DFT results

Calculations on SiC2N4 (space group Pn-3m, No. 224) (at 1 GPa) with hybrid DFT (HSE06) yield a volume of 21 Å^3/atom.
With DFT (r2SCAN), we obtain for MnAu5 (space group Cmmm, No. 65) a volume of 17 Å^3/atom.
Calculations on Ag2Ga2GeO6 (space group C2/m) with DFT (r2SCAN) yield a volume of 13 Å^3/atom.
Calculations on Ag2CdGeSeTe3 (space group Cm) (-1% uniaxial strain along [100]) with DFT (r2SCAN) yield a volume of 31 Å^3/atom.
Calculations on AlAsO3 (space group Pnma, No. 62) with hybrid DFT (HSE06) yield a volume of 10 Å^3/atom.
With r²SCAN-L, we obtain for Ni3AlSi2 (space group P4/mmm, No. 123) (at 2.5 GPa) a volume of 11 Å^3/atom.
With r²SCAN+rVV10, we obtain for Sb2AsP (space group R3m, No. 160) a volume of 25 Å^3/atom.
Calculations on ScHfNO2 (space group I212121, No. 24) (+2% biaxial strain in the (001) plane) with hybrid DFT (HSE06) yield a volume of 12 Å^3/atom.
With DFT (r2SCAN), we obtain for KPuF6 (space group P-31c, No. 163) a volume of 20 Å^3/atom.
Calculations on Ba4SrBi3O12 (space group C2/m) with DFT (r2SCAN) yield a volume of 17 Å^3/atom.
Calculations on YRu2GeSi (space group I4mm, No. 107) with DFT (r2SCAN) yield a volume of 17 Å^3/atom.
Calculations on LaTiN2 (space group Pmmn, No. 59) with DFT (r2SCAN) yield a volume of 14 Å^3/atom.
With r²SCAN+rVV10, we obtain for NaZnAs (space group P4/nmm, No. 129) a volume of 20 Å^3/atom.
With DFT (LDA), we obtain for ordered In0.5Al0.5P (space group I-42d, No. 122) a volume of 22 Å^3/atom.
Calculations on Zn2Sn2P2BiSb (space group P1) with DFT (r2SCAN) yield a volume of 27 Å^3/atom.
Measurements on Nb2O5 (C2/c) at ambient pressure find a volume of 11.91 Å³/atom (diffraction). Calculations on Nb2O5 (space group P-1) (at 12 GPa) with r²SCAN+D3(BJ) yield a volume of 10 Å^3/atom.